Simulation summary

According to r2SCAN, As2Ca [#11] has a mean on site force constant (Ca) of 70 N/m and a mean on site force constant (As) of 109 N/m. According to r2SCAN, at 300 K with vibrations, TaNi4Al3 [R-3m] has a volume at 300 K with vibrations by r2SCAN of 12.63 Å³ per atom. According to rVV10, C48H20Cl4 [P-1] (remark: without LO-TO splitting) has a highest zone-center phonon frequency of 3178 cm⁻¹. At the GFN1-xTB (tight binding) level, WZ AsGa shows a volume of 24 Å³ per atom. Measurements on AsGa (F-43m) find a volume of 22.59 Å³/atom (diffraction). According to r2SCANh, Sr6Cu3N5 [P42mc] has a calculated least direct gap of 1.51 eV, a density of 4.80 g/cm³ and an energy above competing phases of -15 meV/atom. At the r2SCAN+U level, CsF7Np2 [#38] shows a sizes of spin moments (with spin-orbit coupling, Np) of 3.33 μB. At the r2SCAN level, Ga2WZr6 [#189] shows an electrons per atom (filled shells, Zr 4d) of 3.0, a band centre from the Fermi level (filled shells, Zr 4d) of -1.56 eV, an electrons per atom (filled shells, W 5d) of 5.1, a band centre from the Fermi level (filled shells, W 5d) of -2.07 eV, an electrons per atom (filled shells, Ga 4s) of 1.2 and a band centre from the Fermi level (filled shells, Ga 4s) of -6.39 eV. According to r2SCAN, HfPd14Zn [#123] has a quadrupole coupling size (Zn) of 0.771 MHz and a highest NQR line (Zn) of 0.231 MHz. At the r2SCAN+rVV10 level, amorphous P5Te49Se46 (remark: a learned potential made the glass; this method failed its lab check; its conductivities tend to be low) shows a Allen-Feldman thermal conductivity at 300 K of 0.135 W/(m K) and a thermal diffusivity at 300 K of 0.111 mm²/s. According to r2SCAN, ScSn2Zr [#13] has a calculated band gap with spin-orbit coupling of 0.00 eV. According to r2SCAN with HSE06 band edges, lithium incorporated on the strontium sublattice in orthorhombic O3SnSr [#62] (growth conditions giving the lowest defect formation energy) has a formation energy with Fermi level in mid gap of 1.59 eV. At the r2SCAN level, Ga3Rb [#119] (for T = 600 K) shows a cubic forces at classical thermal displacements percent of harmonic of 29, a four phonon percent of heat carrying phonons scattering of 14 and a tunnelling percent of conductivity of 23. According to r2SCAN, Cd2Zn3InGa4As5S5 [Pmm2] has a density of 4.92 g/cm³, an energy above competing phases of 28 meV/atom and a cohesive energy of 3.12 eV/atom. At the r2SCAN+rVV10 with HSE06 band edges level, a native oxygen interstitial in anti-CdCl2-type Cs2O (growth conditions giving the lowest defect formation energy) (remark: further charges may be stable) shows a formation energy with Fermi level at valence band top (charge 0) of 0.29 eV, a formation energy with Fermi level at valence band top (charge -1) of 1.96 eV and a formation energy with Fermi level at valence band top (charge -2) of 3.70 eV. At the r2SCAN level, Co2Ni8PdPt [#12] shows a net magnetic moment of 0.9 μB per atom. According to HSE06, BaAgGa3 [I-4m2] has a density of states within about 0.2 eV of the Fermi level of 0.375 states/eV per atom.